With DFT (r2SCAN), we obtain for the (001) surface of ScZr4N5 in I4/m an electron work function of 2.0 eV.
With DFT (r2SCAN), we obtain for the (10-11) BaPd5 surface in P6/mmm (outermost layer half a plane of Pd, subsurface Pd and BaPd2) an electron work function of 4.0 eV.
With DFT (r2SCAN), we obtain for the (01-12) Y2Rh3Pt surface in R-3m (outermost layer half a plane of Y, subsurface RhPt) an electron work function of 3.8 eV.
With DFT (r2SCAN), we obtain for a film, in (010) orientation, of LaNi2Zn5 (thickness: approx. 7 Å, indexing: ordered cell, substitution: Cd for outermost Zn) an electron work function of 3.7 eV.
Calculations on the (210) surface of ZrVNi4 in F-43m with DFT (r2SCAN) yield an electron work function of 4.0 eV.
Calculations on the (115) surface of Pd15PtBi4 in P4/mmm with DFT (r2SCAN) yield an electron work function of 4.7 eV.
Calculations on the (10-1) Mg3Au6In surface in P21/m with DFT (PBEsol) yield an electron work function of 4.6 eV.
With DFT (PBEsol), we obtain for the (100) LaRh2Si2N surface in I4/mmm (film thickness 4.0 Å) an electron work function of 4.3 eV.
Calculations on the (0001) Zr2GaC surface in R-3m (outermost layer Ga, subsurface Zr) with DFT (r2SCAN) yield an electron work function of 4.5 eV.
Calculations on the (311) Ir2Si surface in Fm-3m (film thickness 11.8 Å) with HSEsol yield an electron work function of 4.9 eV.
With r2SCAN+U, we obtain for the (100) CaCu3Co4O12 surface in Im-3 (outermost layer 2 O, subsurface 2 O and 4 Co) an electron work function of 6.5 eV.
Calculations on the (100) A15 trivanadium silicide surface (outermost layer half a plane of V, subsurface V2Si) with DFT (r2SCAN) yield an electron work function of 3.8 eV. In the lab, V3Si (A15 (beta-tungsten structure), Pm-3n) shows a work function of 4.4 eV ((001) face, previous measurement quoted).
Calculations on the (0001) Sc3ZrAl8 surface in R3m (outermost layer 3 Al, subsurface Zr) with DFT (r2SCAN) yield an electron work function of 4.2 eV.
Calculations on the (0001) surface of Fe3Pt in P63/mmc (10.6 Å film) with DFT (r2SCAN) yield an electron work function of 5.0 eV.
Calculations on the (001) Y2AgAu3Al4 surface in P-4m2 (outermost layer Y, subsurface Au) with DFT (r2SCAN) yield an electron work function of 2.9 eV.
With DFT (r2SCAN), we obtain for the (10-14) UTaC2 surface in R-3m an electron work function of 2.9 eV.
Calculations on the (010) SrIrO4 surface in Pbcm (outermost layer Sr, subsurface 2 O) with DFT (r2SCAN) yield an electron work function of 3.0 eV.
With DFT (r2SCAN), we obtain for the (21-1) Ni3Si2 surface in P21/m (NSP calculation) an electron work function of 4.9 eV.
With DFT (r2SCAN), we obtain for the (111) surface of FeGa3 in P42/mnm (no spin) an electron work function of 4.3 eV.
With hybrid DFT (HSE06), we obtain for a sheet of MnCoTe2 in P-4m2 (2 layers) (remark: doubtful) an electron work function of 5.1 eV.
Calculations on the (110) surface of FeAlGe in I4mm with DFT (r2SCAN) yield an electron work function of 4.3 eV.
With hybrid DFT (HSE06), we obtain for the (001) Ag8Cu surface in P-1 (film thickness 18.3 Å) an electron work function of 3.9 eV.
Calculations on the (110) Cr3Si-type V3Pt surface (outermost layer V, subsurface Pt) with DFT (r2SCAN) yield an electron work function of 3.9 eV.
With hybrid DFT (HSE06), we obtain for the (110) surface of HfPdCu in I4mm (9.5 Å film) an electron work function of 4.3 eV.